Computed values

In experiments on Y2O3 (Ia-3), the longitudinal speed of sound is 6.66 km/s (cubic, polycrystal, 298 K, resonance), the transverse speed of sound is 3.712 km/s (polycrystal, 99.7% dense, ultrasonic) and the Debye temperature is 465 K (cubic, single crystal). DFT-r2SCAN predicts that bixbyite Y$_2$O$_3$ has a Pugh's ratio B/G of 2.25, a v$_l$ of 6.87 km s⁻¹, a shear wave velocity of 3.63 km s⁻¹, an average speed of sound of 4.06 km s⁻¹, a Debye temperature (Θ$_D$) of 490 K and a minimum phonon thermal conductivity of 1.3 W m-1 K-1. DFT-r2SCAN gives La2Zr2O5S2 in I4/mmm (at 600 K) a κ$_L$ of 3.8 W m-1 K-1, an isotopically pure lattice thermal conductivity of 3.8 W m-1 K-1, a phonon thermal conductivity κ$_{ph}$ in grains of size 100 nm of 2.8 W m-1 K-1, a phonon thermal diffusivity of 1.7 mm²/s, a C$_V$ per unit volume of 2.19 MJ/(m³ K) and a mode-heat-capacity-weighted average anharmonic linewidth as a percentage of frequency of 5.2. DFT-r2SCAN gives monoclinic SrTi(AsO$_4$)$_2$ in C2/m a 11 component of the elastic stiffness tensor in Voigt notation of 92.0 GPa, a 12 component of the elastic stiffness tensor in Voigt notation of 49.9 GPa, a 13 component of the elastic stiffness tensor in Voigt notation of 24.5 GPa, a 22 component of the elastic stiffness tensor in Voigt notation of 207 GPa, a 23 component of the elastic stiffness tensor in Voigt notation of 50.6 GPa and a 33 component of the elastic stiffness tensor in Voigt notation of 108 GPa. DFT-PBEsol predicts that Y5As4Te in Immm has a heat of formation of -1.58 eV per atom. PET-OMat-S (machine-learned potential) predicts that orthorhombic Nb$_6$Cr$_2$Sn in Imm2 has a polycrystalline transverse sound velocity of 2.111 km s⁻¹ and an elastic-constant Debye temperature T$_D$ of 275.0 K. DFT-r2SCAN gives S and Se on each other's sites in Zn8Se7S in F-43m (charge: 0) an energy cost of swapping two nearby atoms of -0.06 eV. DFT-r2SCAN predicts that hexagonal ErCuIn in P-62m has a modulus of rigidity of 46.0 GPa, a modulus of elasticity in tension of 117 GPa, a Poisson ratio of 0.28, a calculated density of 9.43 g/cm3, a bulk modulus of 87.1 GPa and a Ranganathan–Ostoja-Starzewski anisotropy index of 2.0. r2SCAN + spin-orbit coupling predicts that ilmenite-type CaSnO$_3$ has a SOC-induced valence-band spin splitting of 0.00 meV, a spin-splitting coefficient α$_{VB}$ of 0.00 eV Å, a conduction-electron spin splitting of 0.00 meV and a linear spin-splitting coefficient of the conduction band of 0.00 eV Å. DFT-r2SCAN gives monoclinic Sc$_6$GeC$_2$S$_3$ in C2/m a modulus of rigidity of 76.1 GPa, a modulus of elasticity in tension of 185 GPa, a Poisson ratio of 0.22, a calculated density of 3.83 g/cm3, a bulk modulus of 109 GPa and a Ranganathan–Ostoja-Starzewski anisotropy index of 0.13. r2SCAN+rVV10 predicts that trigonal Mg$_4$InGa$_3$Sb$_4$Se$_4$ in P3m1 has a calculated density of 4.50 g/cm3, an energy above the convex hull of competing phases of 62 meV atom⁻¹ and an energy of cohesion of 3.34 eV per atom. DFT-HSE06 gives tetragonal La$_4$In$_2$O in I4/mmm a density of electronic states g(E) within roughly 0.2 eV on either side of the Fermi level of 0.428 states/eV per atom. r2SCAN+rVV10 gives rhombohedral HfP$_2$Se$_6$ in R3 an average electron effective mass of 1.70 m₀.